DFT results

γ′-trinickel aluminide [Pm$\bar{3}$m]; r²SCAN; longitudinal wave velocity v$_{l}$ 6.61 km s⁻¹; transverse sound velocity v$_{t}$ 3.62 km s⁻¹; T$_{D}$ 531 K; vs experimental value: Debye temperature 360 K (X-ray diffraction)
amorphous Si$_{0.57}$B$_{0.33}$Al$_{0.1}$O$_{1.39}$N$_{0.26}$; r2SCAN+rVV10 (remark: a learned potential made the glass; the cells have voids); longitudinal wave velocity 6.05 km s⁻¹; transverse speed of sound 3.41 km s⁻¹
amorphous Si$_{0.55}$B$_{0.45}$O$_{1.52}$N$_{0.17}$; r2SCAN+rVV10 (remark: a learned potential made the glass); longitudinal wave velocity 5.34 km s⁻¹; transverse speed of sound 3.11 km s⁻¹
α-titanium [P6$_{3}$/mmc]; revTPSS; longitudinal wave velocity v$_{l}$ 6.38 km s⁻¹; transverse sound velocity v$_{t}$ 3.34 km s⁻¹; T$_{D}$ 433 K; vs experimental value: longitudinal speed of sound 6.07 km/s (polycrystal, 295 K), transverse speed of sound 3125 m/s (298 K), Debye temperature 420 K (hcp, determined near 4 K)
sperrylite (platinum diarsenide); vdW-DF2; longitudinal wave velocity v$_{l}$ 4.35 km s⁻¹; transverse sound velocity v$_{t}$ 2.57 km s⁻¹; T$_{D}$ 306 K; vs experimental value: Debye temperature 325 K (approximate)
A15 IrNb$_{3}$; LAK; longitudinal wave velocity v$_{l}$ 5.72 km s⁻¹; transverse sound velocity v$_{t}$ 3.15 km s⁻¹; T$_{D}$ 398 K; vs experimental value: Debye temperature 409 K (polycrystal, calorimetric, low-temperature specific heat)
Ni$_{12}$LaB$_{6}$ [Cmc2$_{1}$]; PBE+D3; longitudinal wave velocity v$_{l}$ 6.58 km s⁻¹; transverse sound velocity v$_{t}$ 3.59 km s⁻¹; T$_{D}$ 550 K
chalcopyrite copper gallium diselenide; r²SCAN; longitudinal wave velocity v$_{l}$ 4.51 km s⁻¹; transverse sound velocity v$_{t}$ 2.41 km s⁻¹; T$_{D}$ 284 K; vs experimental value: Debye temperature 275 K (chalcopyrite)
beta-pyrochlore Os$_{2}$KO$_{6}$; revPBE+D3; longitudinal wave velocity v$_{l}$ 6.05 km s⁻¹; transverse sound velocity v$_{t}$ 3.55 km s⁻¹; T$_{D}$ 478 K; vs experimental value: Debye temperature 280 K (β-pyrochlore)